DFT results

With revPBE0, we obtain for a Fe atom occupying a Si lattice site in wurtzite-stannite CdCu2S4Si (site fraction 1/4) (remark: doubtful: the run may have ended in a false, metastable or unconverged electronic or spin state) a theoretical widest gap near the Fermi level of 1.671 eV and a theoretical gap between filled and empty levels of 0.000 eV. In experiments on undoped CdCu2S4Si (orthorhombic, Pmn21), the band gap is 2.45 eV.
Calculations on a (110)-oriented surface of lanthanum hafnium nitride La4HfN5 (#79) (La termination above N and, on the other side, N termination above La) with DFT-r2SCAN yield a mean surface energy of 0.91 J/m² and a mean tensile surface stress averaged over directions of 0.8 N/m.
With DFT-r2SCAN, we obtain for Y8NiSe3S4 (R-3m) an interband ε2 (3 eV) of 4.2 and an interband ε2 (5 eV) of 5.8.
Calculations on Mg on Pr's site in Pr2(HPO3)3·H2O (P21/c) (site 4e at 0.32 0.08 0.27, in equilibrium with the phases into which the crystal would decompose) with r2SCAN with HSE06 band edges (remark: further charges may be stable) yield a formation energy with Fermi level at valence band top (charge +1) of 4.14 eV, a formation energy with Fermi level at valence band top (charge 0) of 3.35 eV and a formation energy with Fermi level at valence band top (charge -1) of 5.10 eV.
With r2SCAN+rVV10 with HSE06 band edges, we obtain for BN/WTe2 bilayer an electron barrier from the lower sheet into the upper of 2.48 eV.
With DFT-r2SCAN, we obtain for Ti5Co4Au (P4/mmm) an interband ε2 (3 eV) of 25 and an interband ε2 (5 eV) of 9.9.
With DFT-r2SCAN, we obtain for Ho3Ga5O12 (Ia-3d) a highest phonon frequency of 755 cm-1, a mean phonon frequency of 361 cm-1, a Debye temperature of the mean phonon frequency of 693 K, a widest phonon gap of 19 cm-1, a zero point energy of 67.2 meV/atom and an isochoric specific heat at 298 K of 0.367 J/(g K).
Calculations on the barium ruthenium germanide BaRu2Ge2 (#139) with DFT-r2SCAN yield a nearest neighbours (Ru–Ge) of 2.42 Å and a nearest neighbours (Ba–Ru) of 3.54 Å.
With r2SCAN+SOC, we obtain for the rubidium potassium copper fluoride RbK2CuF8 (#10) a magnetic anisotropy constant of 0.074 MJ/m³ and a magnetic anisotropy energy of 0.088 meV per magnetic atom.
Calculations on a BaMoO3(110)/β-MoTe2(001) stack with r2SCAN+rVV10 yield a work of separation of 0.44 J/m², a shortest distance across of 2.86 Å and a contact potential of -1.19 eV.
Calculations on intermetallic SrAu4Sn6 (#121) with DFT-r2SCAN yield a mean Bader basin volume (Sr) of 20.1 Å³, a mean Bader basin volume (Au) of 27.7 Å³ and a mean Bader basin volume (Sn) of 25.9 Å³.
With DFT-r2SCAN, we obtain for Rb2Np3HfO12 (R-3m) a sizes of spin moments (with spin-orbit coupling, Np) of 0.92 μB.
Calculations on intermetallic RhCu6Au2 (#191) with DFT-r2SCAN yield a theoretical band gap with spin-orbit coupling of 0.00 eV.
Calculations on CSi3Y5 (#193) with DFT-r2SCAN yield an absorption of a small sphere in water (400 to 700 nm) of 16 μm²/μm³ and an absorption of a small sphere in water (700 to 1350 nm) of 6.6 μm²/μm³.
Calculations on a (110)-oriented BNZr4 surface (#65) with DFT-r2SCAN yield a work function of 4.28 eV.
With SCAN+rVV10, we obtain for a W atom occupying a Ti lattice site in Ni3Sn-type InTi3 (site fraction 1/18) a density of states within about 0.4 eV of the Fermi level of 1.151 states/eV per atom.
With DFT-PBEsol, we obtain for magnesium germanium nitride (#166) (uniaxially strained by -1% along [11-20]) a theoretical smallest direct gap of 2.858 eV. As measured, MgGeN2 (Pna21) has a band gap of 4.28 eV (film, optical transmittance).
With DFT-r2SCAN, we obtain for GeNZr3 (#63) a superconducting temperature at other mu star (0.10) of 0.59 K and a superconducting temperature at other mu star (0.16) of 0.00 K.
Calculations on electrons in the conduction band of intermetallic Ba2ZnBi2 (#72) with HSE06+SOC yield a highest power factor over relaxation time (300 K) of 4.0 ×10¹⁰ W/(m K² s), a highest power factor over relaxation time (600 K) of 14 ×10¹⁰ W/(m K² s) and a highest power factor over relaxation time (900 K) of 28 ×10¹⁰ W/(m K² s).
Calculations on intermetallic Zn4Al3 (#2) with DFT-r2SCAN yield a wavelength (dip in reflectance) of 610 nm and a reflectance (dip in reflectance) of 70 %.
Calculations on a (110)-oriented intermetallic Zn3Al surface (#123) (film thickness 11.8 Å) with DFT-HSE06 yield a work function of 4.44 eV.
Calculations on holes in Sr2Ta2O7 (Cmcm) with r2SCAN+SOC yield a Seebeck coefficient at 300 K (doping 1e+18 per cm³) of 684 μV/K, a Seebeck coefficient at 300 K (doping 1e+19 per cm³) of 486 μV/K, a Seebeck coefficient at 300 K (doping 1e+20 per cm³) of 289 μV/K and a Seebeck coefficient at 300 K (doping 1e+21 per cm³) of 105 μV/K.
Calculations on GdMo2O9Sb (#15) with DFT-r2SCAN yield a nearest neighbours (Mo–O) of 1.74 Å, a nearest neighbours (Sb–O) of 1.99 Å and a nearest neighbours (Gd–O) of 2.34 Å.
Calculations on intermetallic Sc4MgRu5 (#123) with DFT-r2SCAN yield a net moment of 0.00 μB per atom.